- Eu(OH)₃ (space group P6₃/m): r2SCAN+rVV10 crystal density 5.38 g/cm^3, energy relative to the most stable decomposition products -19 meV atom⁻¹, atomization energy per atom 4.45 eV/atom [observed: density = 5.37 g/cm³]
- HfZr₂C₂N (space group P3m1): PET-OMAD-S (machine-learned potential) minimum optical phonon frequency ω_min at the Γ point (imaginary modes negative) 119.1 cm⁻¹
- scheelite-type SrZnF₄: r²SCAN E_form -3.40 eV/atom
- BiF3 (space group Pnma): r2SCAN+rVV10 crystal density 8.35 g/cm^3, energy relative to the most stable decomposition products -333 meV atom⁻¹, atomization energy per atom 3.97 eV/atom [observed: BiF3 (phase not stated): density = 8.3 g/cm³, cohesive energy = 3.47 eV per atom (heats of formation)]
- ScTi₃B₅O (space group Cmcm): r²SCAN maximum on-site magnetic moment 0.06 Bohr magnetons, magnetization 0.02 T, abs(P(EF)) 12 %
- Ni₅O₈ (space group C2/m): r2SCAN+U crystal density 5.69 g/cm^3, energy relative to the most stable decomposition products 84 meV atom⁻¹
- CuGaS₂ (space group P3m1), neutral S monovacancy (V_S) (next to 3 Cu and 1 Ga), under -4.5% of biaxial strain in the (0001) plane, 36-atom cell, from the pure elements: GGA-PBE (remark: doubtful) formation energy E_f 0.59 eV
- ordered K₀.₅Na₀.₅HgCl₃ (space group Pmn2₁): r2SCAN+rVV10 E_form -1.39 eV/atom
- TaGe₃ (space group I4/mmm): vdW-DF2 calculated VBM–CBM gap 0.00 eV
- NaBa₂O (space group I4/mcm): GGA-PBEsol average volume per atom 42.3 Å³ per atom
- Pb(OH)Cl (space group Pnma): r2SCAN+rVV10 E_form -1.33 eV/atom [observed: formation enthalpy = -110.1 kcal/mol, or -1.194 eV/atom (laurionite)]
- RuOCl₂ (space group Immm): r2SCAN+rVV10 crystal density 4.30 g/cm^3, energy relative to the most stable decomposition products -32 meV atom⁻¹, atomization energy per atom 4.03 eV/atom
- CaNiAs (space group P6₃/mmc), wavelength: 633, thickness: 10: GGA-PBEsol minimum plasma frequency over polarization directions 1.91 eV, intermediate-to-maximum principal plasma frequency ratio 1, transparency bandwidth above the lowest plasmon energy 0.00 eV, optical reflectance for 633 nm light 43 %, plasmonic figure of merit −ε′/ε″ at 633 nm 0.00, CIELAB L* 73
- zinc-blende CuCl (space group F-43m): GW (G0W0@PBE) calculated lowest direct bandgap 1.527 eV [observed: band gap = 3.4 eV (direct)]
- YTi₃N₄ (space group Pm-3m): WC calculated VBM–CBM gap 0.00 eV
- LaCuTeSe (space group P2₁/c): GGA-PBE crystal density 6.70 g/cm^3, energy relative to the most stable decomposition products -6 meV atom⁻¹, atomization energy per atom 4.42 eV/atom
- rock-salt TlI: r2SCAN+rVV10 crystal density 6.55 g/cm^3, atomization energy per atom 2.61 eV/atom [observed: TlI (Cmcm): cohesive energy = 2.1 eV per atom; TlI (yellow rhombic, Cmcm): density = 7.1 g/cm³]
- RhPdSi (space group F-43m): GGA-PBEsol E_form -0.76 eV/atom
- RbRu₂GeAs (space group I4mm): r²SCAN crystal density 6.24 g/cm^3, atomization energy per atom 4.29 eV/atom, DOS at the Fermi level 0.59 per eV per atom
- ordered PtSe₀.₂₅S₁.₇₅ (space group P3m1), isolated sheet, 2 layers: PBE+D3(BJ) cleaving energy 0.62 J/m2
- ordered AlP₀.₅As₀.₅ (space group P-4m2), +2% biaxial strain in the (001) plane: PBE+D3(BJ) mh* (harmonic average over directions) 0.282 mₑ, energy difference ΔE with respect to the unstrained lattice 6.056 meV atom⁻¹, average in-plane stress (tensile positive) 2.220 GPa
- zinc-blende ZnSe, -1.5% biaxial strain in the (001) plane: GGA-PBEsol average volume per atom 22.1 Å³ per atom [observed: unstrained ZnSe (F-43m): volume = 22.76 Å³/atom (diffraction)]
- Re₃BeAlSi₄ (space group Imm2): r²SCAN crystal density 10.28 g/cm^3, atomization energy per atom 5.85 eV/atom
- Li₅IO₆ (space group C2/m): GGA-PBE average volume per atom 9.3 Å³ per atom
- ordered Sc₀.₅Al₀.₅N (space group R-3m): GGA-PBEsol lattice parameter along the a axis 3.032 Å, c lattice constant 14.68 Å, crystal density 4.261 g/cm^3, nearest-neighbor distance averaged over all atoms 2.111 Å
- AsBrCl4 (space group P-43m): rev-vdW-DF2 calculated smallest direct band-gap energy Eg,dir 1.22 eV
- YRh2Si2 (space group I4/mmm): GGA-PBEsol ρ × λ parallel to the c axis 10.95 10⁻¹⁶ Ω m²
- C (space group R-3m), sheet, 4 layers: LDA cleaving energy 0.19 J/m2
- LuBiO₃ (space group R3c): r2SCAN+D4 crystal density 9.55 g/cm^3, energy relative to the most stable decomposition products 43 meV atom⁻¹
- A15 V3Pt (space group Pm-3n): r²SCAN minimum optical phonon frequency ω_min at the Γ point (imaginary modes negative) 95.67 cm⁻¹
- CaSnF6 (space group R-3): r2SCAN+rVV10 calculated smallest direct band-gap energy Eg,dir 6.63 eV
- TaWN2 (space group Pmm2): GGA-PBE minimum optical phonon frequency ω_min at the Γ point (imaginary modes negative) 133.5 cm⁻¹